First-principles data

Task: estimate the HSE result for 4H-Ag (P6₃/mmc, hexagonal) (+1% biaxial strain parallel to (0001)).
Answer: lowest ω_opt(Γ) (< 0 if imaginary) 45.83 cm-1

Task: estimate the GW (G0W0@r²SCAN) result for Sr₃ZnO₄ (Cmmm, orthorhombic).
Answer: computed energy band gap 4.0 eV

Task: estimate the r²SCAN+rVV10 result for LiInGe₂O₆ pyroxene.
Answer: ρ_calc 5.05 g/cm^3, energy above the lowest-energy combination of other phases 34 meV per atom and cohesive energy per atom 4.89 eV/atom

Task: estimate the r²SCAN result for SiTe₂ (Fdd2, orthorhombic) (temperature: 300).
Answer: lattice thermal conductivity along [001] at 300 K obtained by solving the BTE with r2SCAN force constants 0.22 W/m·K

Q: What does BLYP give for Ag2GeS3 (Cmc21)?
A: The lattice parameter along the a axis is 12.300 Å, the cell length b is 7.209 Å and the length of lattice vector c is 6.704 Å.
As measured, it has a = 11.79, b = 7.075, c = 6.342 Å (powder XRD refinement, on the paper's own axes).

Task: estimate the r²SCAN result for Na3YPu2S6 (C2/m).
Answer: per-atom electron population of the occupied Y(4d) states 1.7, per-atom electron population of the occupied Pu(6d) states 2.0, per-atom electron population of the occupied Pu(5f) states 5.3, plutonium 5f band centre (filled states only, valence band top at zero) -0.75 eV, per-atom electron population of the occupied S(3p) states 4.8 and sulfur 3p band centre (filled states only, valence band top at zero) -2.96 eV

Q: What does r²SCAN give for La6RuZn2 (Amm2)?
A: The per-atom electron population of the occupied La(5d) states is 2.4, the centre of gravity of the occupied La 5d states with respect to the Fermi energy is -1.26 eV, the per-atom electron population of the occupied La(4f) states is 0.1, the centre of gravity of the occupied La 4f states with respect to the Fermi energy is -1.14 eV, the per-atom electron population of the occupied Ru(4d) states is 7.3 and the centre of gravity of the occupied Ru 4d states with respect to the Fermi energy is -2.12 eV.

Task: estimate the HSE06+D3 result for CuBeAuGeTe₄ (I4̄, tetragonal).
Answer: computed Eg^dir 1.18 eV, ρ_calc 6.95 g/cm^3 and energy above the lowest-energy combination of other phases 28 meV per atom